Simulation summary

At the HSE06 + SOC level, hole carriers in trigonal WMoSeS$_3$ [No. 156] shows a thermopower S with 1e+18 carriers/cm³ at 300 K of 489 μV K⁻¹, a thermopower S with 1e+19 carriers/cm³ at 300 K of 294 μV K⁻¹, a thermopower S with 1e+20 carriers/cm³ at 300 K of 117 μV K⁻¹ and a thermopower S with 1e+21 carriers/cm³ at 300 K of 32 μV K⁻¹. According to r2SCAN+rVV10 with HSE06 band edges, the Fdd2 silver(III) oxide (010)/I4$_1$/a SrZnF$_4$ (001) interface has a valence band discontinuity ΔE$_v$ (positive if higher in Ag$_2$O$_3$) of 2.28 eV and a conduction band discontinuity ΔE$_c$ (positive if higher in Ag$_2$O$_3$) of -3.67 eV. According to DFT (r2SCAN), CoNi5Al6 [Cmmm] has a C11 of 331 GPa, a C12 of 55.2 GPa, a C13 of 137 GPa, a C22 of 331 GPa, a C23 of 137 GPa and a C33 of 244 GPa. According to DFT (r2SCAN), Ag2TcF6 [P42/mnm] has an effective DOS N$_v$ (T = 300 K) of 4.2e+20 cm^-3, a spacing between the uppermost valence band and the next one of like spin of 0.00 eV and a separation of the valence-band edges of the two spin channels of 0.32 eV. At the hybrid DFT (HSE06) level, fluorite-type CoSi2 [Fm-3m] shows an atomic volume of 12.4 A^3/atom. In experiments on CoSi2 (Fm-3m), the volume is 12.87 Å³/atom (diffraction). According to PET-OMat-S (machine-learned potential), trigonal Li$_2$SrS$_2$ [No. 164] has a ΔE$_f$ of -1.66 eV per atom. At the vdW-DF2 level, hexagonal V$_2$CAs [No. 194] shows a P-wave velocity of 6.87 km/s, a transverse elastic wave velocity of 3.93 km/s and a Debye temperature (Θ$_D$) of 554 K. Experimentally, it has a Debye temperature of 444 K (211 MAX phase, calorimetric). According to DFT (r2SCAN), Sc5SiO5 [C2/m] has an unscreened free-carrier plasma energy ħω_p of 2.66 eV, a lowest principal unscreened plasma frequency of 1.54 eV, a ħω of the lowest plasmon of 1.32 eV, an optical transparency window width ΔE above the plasmon of 0.12 eV, an opaque-surface solar absorptance α$_{sol}$ of 71 % and a luminous transmittance of a 10 nm thick film of 64 %. At the DFT (r2SCAN) level, hexagonal BaCu$_2$Ga [No. 194] shows an atomic volume of 22.5 A^3/atom. According to DFT (r2SCAN), trigonal CaYIn [No. 156] has an unscreened free-carrier plasma energy ħω_p of 1.64 eV, a lowest principal unscreened plasma frequency of 1.58 eV, a ħω of the lowest plasmon of 11.63 eV, a −Re(ε)/Im(ε) at a wavelength of 633 nm of 0.18, an opaque-surface solar absorptance α$_{sol}$ of 47 % and a luminous transmittance of a 10 nm thick film of 35 %. At the DFT-PBEsol level, tetragonal W$_2$SO$_5$ [No. 99] (+0.5% isotropic strain within the (110) plane) (remark: doubtful: it relaxed to a cell whose proportions differ from the given one's by over 8%) shows a lowest zone-centre optic mode frequency (negative when imaginary) of -38.60 cm⁻¹. At the DFT (r2SCAN) level, tetragonal Sr$_2$LaMg [No. 99] shows an unscreened free-carrier plasma energy ħω_p of 1.78 eV, a lowest principal unscreened plasma frequency of 0.80 eV, a ħω of the lowest plasmon of 9.05 eV, a −Re(ε)/Im(ε) at a wavelength of 633 nm of 0.64, an opaque-surface solar absorptance α$_{sol}$ of 40 % and a luminous transmittance of a 10 nm thick film of 41 %. According to DFT (r2SCAN), Na2AgAs [Cmcm] (at 300 K) has a percentage ratio of third-order to harmonic forces under classical thermal sampling of 25, a percentage share of four-phonon interactions in the scattering of heat-conducting phonons of 13 and a 100 × κ$_C$/(κ$_P$ + κ$_C$) of 12. At the hybrid DFT (HSE06) level, triclinic CsMoH$_2$Br$_8$ [No. 2] shows a computed smallest direct band-gap energy E$_g$,dir of 1.19 eV. According to DFT (r2SCAN), amorphous Ni72Pt28 (remark: a learned potential made the glass) has a dens. of 13.084 g/cm^3, a ⟨CN⟩ of 12.1, an average nearest-neighbor bond length of 2.565 angstrom and a formation energy of 0.044 eV per atom. At the hybrid DFT (HSE06) level, Cr4Ru [I4/m] (-2% biaxial strain in the (001) plane) shows a mean density of states in a window of roughly ±0.2 eV centred on E$_F$ of 0.672 states/eV per atom, a strain energy per atom of 18.36 meV per atom and an average in-plane stress (tensile positive) of -13.10 GPa.